Ge9C in R3m / r2SCAN meta-GGA / DOS near EF (about ±0.2 eV) 0.064 states/eV per atom
Cd3Ru2Y in P6/mmm, No. 191, P = 10 GPa / DFT (PBEsol) / DOS near EF (about ±0.2 eV) 0.895 states/eV per atom
Ga2Pd5Ba in Immm, No. 71 / WC / DOS near EF (about ±0.2 eV) 0.300 states/eV per atom
InZnMg2 in Cmmm, No. 65 / WC (remark: doubtful) / DOS near EF (about ±0.2 eV) 0.331 states/eV per atom
ScGe2InSe5 in P3m1, No. 156, at the lattice parameters of ScGe2BiSe5 / rVV10 / DOS near EF (about ±0.2 eV) 0.380 states/eV per atom
Ga3La in Pmmn, No. 59 / DFT-LDA / DOS near EF (about ±0.2 eV) 0.281 states/eV per atom
AlTaB(100) surface in Cmcm, No. 63, d_slab = 4.9 Å / HISS / DOS near EF (about ±0.2 eV) 0.535 states/eV per atom
NiPtCoFe in P2/m, No. 10 / DFT (PBEsol) / DOS near EF (about ±0.2 eV) 0.881 states/eV per atom / Fermi-surface average of vF 3.280 10⁵ m/s / spin polarization near EF -55.34 % / max. atomic spin moment ms 2.858 μ_B
Hf2CAs in P6_3/mmc, No. 194, +2% (0001) biaxial strain / HISS / DOS near EF (about ±0.2 eV) 0.328 states/eV per atom / strain energy per atom 12.37 meV/atom / avg. in-plane stress (+ = tension) 6.382 GPa
Sc2GeN in P6_3/mmc, No. 194 / MS-PBEl / DOS near EF (about ±0.2 eV) 0.283 states/eV per atom
CrSrO2 in P4/mmm, No. 123 / DFT-LDA (remark: not the ground state) / DOS near EF (about ±0.2 eV) 0.873 states/eV per atom / Fermi-surface average of vF 2.090 10⁵ m/s / spin polarization near EF 49.21 % / max. atomic spin moment ms 2.191 μ_B
FeTi3S6 in R-3, No. 148 / HSE06 hybrid DFT / DOS near EF (about ±0.2 eV) 0.264 states/eV per atom
W2GeP in P4mm, No. 99 / SOGGA11 / DOS near EF (about ±0.2 eV) 0.355 states/eV per atom / Fermi-surface average of vF 4.917 10⁵ m/s
LaSn in Cmcm, (001) surface, 11.0 Å film / r²SCAN+SOC / DOS near EF (about ±0.2 eV) 0.789 states/eV per atom
ZnPd2Ni4Re in P-4m2, No. 115 / LAK / DOS near EF (about ±0.2 eV) 0.737 states/eV per atom
TiPd2Cu4 in C2/m, on the lattice of TiPd2Au4 / BEEF-vdW / DOS near EF (about ±0.2 eV) 0.529 states/eV per atom
InPdPtLa(11-20) surface in P-6m2, No. 187, d_slab = 11.5 Å / r²SCAN+SOC (remark: doubtful) / DOS near EF (about ±0.2 eV) 0.483 states/eV per atom
TiTa2W4 in C2/m / WC / DOS near EF (about ±0.2 eV) 0.773 states/eV per atom
Pd (palladium) in R-3m, No. 166, (0001) facet, d_slab = 6.8 Å / WC / DOS near EF (about ±0.2 eV) 2.542 states/eV per atom
Rh6CrY in P4/mmm, No. 123 / HSE06 hybrid DFT / DOS near EF (about ±0.2 eV) 0.520 states/eV per atom
Hf4C3N in P4/mmm, No. 123 / vdW-DF-cx / DOS near EF (about ±0.2 eV) 0.183 states/eV per atom
K3RbN4F2 in Cm, No. 8, P = 10 GPa / DFT (PBEsol) / DOS near EF (about ±0.2 eV) 0.350 states/eV per atom
SnPdY in P-62m, No. 189, at the lattice parameters of LaPdSn / DFT (PBEsol) / DOS near EF (about ±0.2 eV) 0.429 states/eV per atom
bcc tantalum, +2.4% [111] uniaxial strain, lateral dimensions fixed / DFT (PBEsol) / DOS near EF (about ±0.2 eV) 1.381 states/eV per atom / Fermi-surface average of vF 5.820 10⁵ m/s / ħω_p (directional average) 8.858 eV / Drude ħω_p (ab-plane component) 8.856 eV / unscreened plasma frequency along c 8.862 eV / direction-averaged ρλ 4.204 10⁻¹⁶ Ω m² [expt.: unstrained Ta (Im-3m): plasma energy = 6.2 eV, plasma energy = 7.2 eV (295 K, Drude fit)]